{"formula": "Ti2SiGeO8", "sg": "I-4m2", "case": "on the lattice of Hf2SiGeO8", "xc": "HSE06", "calculated band gap [eV]": 3.78}
{"formula": "tetragonal Tl2HgSiS4", "sg": "I-42m, No. 121", "xc": "r2SCAN+rVV10", "electrons per atom (filled shells, Tl 6s)": 1.8, "band centre from the valence band top (filled shells, Tl 6s) [eV]": -4.15, "electrons per atom (filled shells, Tl 6p)": 1.0, "electrons per atom (filled shells, Hg 5d)": 9.9, "band centre from the valence band top (filled shells, Hg 5d) [eV]": -6.46, "electrons per atom (filled shells, Si 3p)": 2.2}
{"formula": "hexagonal ScAl2B6", "sg": "P6/mmm, No. 191", "xc": "r2SCAN", "calculated band gap [eV]": 0.00}
{"formula": "MgEr/InGaP2(001) interface", "xc": "r2SCAN with HSE06 band edges", "remark": "this method failed its lab check; 4f levels left out", "electron barrier [eV]": 0.57, "hole barrier [eV]": 1.16}
{"formula": "La4Ag3Au", "sg": "P4/mmm", "xc": "r2SCAN", "mean Bader charge (La) [e]": 1.37, "mean Bader charge (Ag) [e]": -1.29, "mean Bader charge (Au) [e]": -1.60}
{"formula": "orthorhombic Cu3Sn(021) on a rhombohedral Bi2Te2S(0001) substrate", "xc": "r2SCAN+rVV10", "remark": "this method failed a lab check: work of separation", "work of separation [J/m²]": 0.52}
{"formula": "orthorhombic Cs2Co2PtSe4", "sg": "Fmmm, No. 69", "xc": "r2SCAN+rVV10", "quadrupole coupling size (Co) [MHz]": 114, "highest NQR line (Co) [MHz]": 24.1, "field gradient Vzz (Se) [×10²¹ V/m²]": 11.6, "field gradient's asymmetry (Se)": 0.61}
{"formula": "orthorhombic YRhC2", "sg": "Amm2, No. 38", "xc": "r2SCAN", "shear modulus [GPa]": 75.7, "Young's modulus [GPa]": 196, "Poisson ratio": 0.30, "density [g/cm³]": 6.72, "hydrostatic bulk modulus [GPa]": 148, "universal anisotropy index": 0.75}
{"formula": "tetragonal Mn2Co2NiRhAl2", "sg": "P-4m2, No. 115", "xc": "r2SCAN", "states at the Fermi level per eV per atom of its element (Mn 3d)": 0.35, "states at the Fermi level per eV per atom of its element (Co 3d)": 0.30, "states at the Fermi level per eV per atom of its element (Ni 3d)": 0.13, "states at the Fermi level per eV per atom of its element (Rh 4d)": 0.33, "states at the Fermi level per eV per atom of its element (Al 3p)": 0.17}
{"formula": "rhombohedral Mg4Pd5Sb4", "sg": "R3m, No. 160", "xc": "r2SCAN", "remark": "metallic, and in good metals electrons carry most of the heat", "bulk over shear modulus": 2.82, "longitudinal sound speed [km/s]": 4.41, "transverse sound speed [km/s]": 2.17, "mean sound speed [km/s]": 2.43, "Debye temperature [K]": 268, "minimum lattice thermal conductivity [W/(m K)]": 0.67, "lab value": "MgPd1.25Sb (alloy, F-43m): Debye temperature = 287 K (calorimetric, low-temperature heat capacity)"}
{"formula": "monoclinic Y5Ru2O12", "sg": "C2/m, No. 12", "xc": "r2SCAN and HSE06", "highest polar longitudinal frequency [cm-1]": 750}
{"formula": "β-SnSe", "xc": "r2SCAN+SOC", "remark": "The undoped crystal's own electrons and holes change the coefficient by 10 μV/K or more up to 10¹⁸ per cm³ at 600 K and up to 10¹⁹ at 900 K, and the second set's often at heavier doping and lower temperature too. Those values hang on the gap, and on giving electrons and holes the same relaxation time. r2SCAN usually makes a gap too narrow. HSE06 gives these bands a gap of 0.45 eV", "undoped Seebeck coefficient (300 K) [μV/K]": 126, "undoped Seebeck coefficient (600 K) [μV/K]": 70, "undoped Seebeck coefficient (900 K) [μV/K]": 38}
{"formula": "orthorhombic BiInTe", "sg": "Pnma, No. 62", "xc": "r2SCAN shifted to the HSE06 gap+SOC", "calculated onset above band gap [eV]": 0.01, "onset of direct absorption at 10 per μm [eV]": 1.02, "direct absorption at 589 nm [per μm]": 34, "efficiency of an ideal solar cell 0.5 μm thick by direct absorption [%]": 12.6}
{"formula": "rhombohedral Mg2Sc3CrS8", "sg": "R-3m, No. 166", "xc": "r2SCAN", "energy above hull [meV/atom]": 21, "cohesive energy [eV/atom]": 4.88, "density [g/cm³]": 2.79}
{"formula": "monoclinic TiSi3O8", "sg": "P2/m, No. 10", "case": "+0.5% biaxial strain in the (001) plane", "xc": "optB86b-vdW", "calculated smallest direct gap [eV]": 1.172}
{"formula": "alpha-ThSi2-type LaSi2", "xc": "r2SCAN", "electron phonon coupling lambda": 0.53, "three lowest branches share of lambda [%]": 21, "superconducting temperature [K]": 1.9, "superconducting temperature anisotropic [K]": 1.9, "superconducting temperature by McMillan's formula [K]": 2.2, "superconducting temperature by Allen and Dynes formula [K]": 2.3, "lab value": "superconducting temperature = 2.3 K (from the heat capacity)"}
{"formula": "SnMoO2", "sg": "P2/c", "xc": "r2SCAN+U+rVV10", "states at the Fermi level per eV per atom of its element (Sn 5s)": 0.12, "states at the Fermi level per eV per atom of its element (Sn 5p)": 0.26, "states at the Fermi level per eV per atom of its element (Mo 4d)": 0.034, "states at the Fermi level per eV per atom of its element (O 2p)": 0.034}
{"formula": "monoclinic Ra2P2S6", "sg": "P21/c, No. 14", "xc": "r2SCAN+rVV10 shifted to the HSE06 gap", "onset of direct absorption at 1 per μm [eV]": 4.35, "calculated onset above band gap [eV]": 0.18, "onset of direct absorption at 10 per μm [eV]": 4.47, "direct absorption at 589 nm [per μm]": 0.00, "efficiency of an ideal solar cell 0.5 μm thick by direct absorption [%]": 0.0}
{"formula": "orthorhombic Zn2Ga8Sn", "sg": "Cmmm, No. 65", "xc": "r2SCAN", "unscreened plasma energy of free electrons [eV]": 6.19, "least unscreened plasma energy over polarisations [eV]": 5.90, "lowest plasmon [eV]": 13.34, "plasmonic quality −ε1/ε2 at 633 nm": 0.99, "sunlight absorbed by an opaque piece [%]": 21, "daylight through a 10 nm film [%]": 13}
{"formula": "orthorhombic BaAg2Te2", "sg": "Pnma, No. 62", "case": "Ag_Ba + Ba_Ag antisite pair, charge: 0", "xc": "r2SCAN+rVV10", "remark": "ends as another defect, in which an exchanged atom lies far from the site that it was given", "energy to exchange two nearby atoms [eV]": 2.10}
{"formula": "monoclinic ScCuZn3", "sg": "P21/m, No. 11", "xc": "r2SCAN", "quadrupole coupling size (Cu) [MHz]": 6.33, "highest NQR line (Cu) [MHz]": 3.18}
{"formula": "monoclinic Ca3Al2P4", "sg": "C2/c, No. 15", "case": "Ni_Al, in the growth that favours it most", "xc": "r2SCAN with HSE06 band edges", "formation energy with Fermi level at valence band top (charge -3) [eV]": 5.25}
{"formula": "orthorhombic VNi5", "sg": "Cmmm, No. 65", "xc": "N12", "density of states within about 0.2 eV of the Fermi level [states/eV per atom]": 1.020}
{"formula": "monoclinic KBiBeF6", "sg": "P21/m, No. 11", "xc": "r2SCAN", "volume [Å³ per atom]": 13.9}
{"formula": "triclinic ZnTa2O5", "sg": "P-1, No. 2", "xc": "r2SCAN", "volume [Å³ per atom]": 12.2}
{"formula": "tetragonal Nb8Mn", "sg": "I4/mmm, No. 139", "xc": "PBEsol", "remark": "without LO-TO splitting", "highest zone-center phonon frequency [cm⁻¹]": 229}
{"formula": "AgZnScSe3", "sg": "Cm", "xc": "PBEsol", "shear modulus (Hill average) [GPa]": 7.78, "Young's modulus (Hill average) [GPa]": 22.35, "Poisson's ratio (Hill average)": 0.435, "longitudinal speed of sound in a polycrystal [km/s]": 3.687, "transverse speed of sound in a polycrystal [km/s]": 1.248}
{"formula": "O1-NiO2", "sg": "P-3m1, No. 164", "case": "at 600 K", "xc": "r2SCAN+U+rVV10", "lattice thermal conductivity (a) [W/(m K)]": 180, "lattice thermal conductivity (b) [W/(m K)]": 180, "lattice thermal conductivity (c) [W/(m K)]": 2.6}
{"formula": "CsBrF2", "sg": "R-3m", "xc": "HSE06", "mean electron effective mass [electron masses]": 0.99}
{"formula": "tetragonal SnRuSbO6", "sg": "P42nm, No. 102", "xc": "r2SCAN", "electrons per atom (filled shells, Sb 5s)": 0.8, "band centre from the valence band top (filled shells, Sb 5s) [eV]": -10.26, "electrons per atom (filled shells, Sb 5p)": 1.1, "band centre from the valence band top (filled shells, Sb 5p) [eV]": -7.07, "electrons per atom (filled shells, O 2p)": 5.0, "band centre from the valence band top (filled shells, O 2p) [eV]": -5.08}
{"formula": "orthorhombic Au2(SeO3)2(SeO4)", "sg": "Cmc21, No. 36", "xc": "r2SCAN+rVV10", "exfoliation energy [meV/Å²]": 33.6, "exfoliation energy [meV/atom]": 118, "layer step in vacuum level [eV]": 2.19, "layer thickness between outermost nuclei [Å]": 3.89}
{"formula": "FeNi2B", "sg": "Pnma", "xc": "r2SCAN+SOC", "spin magnetisation [T]": 1.00}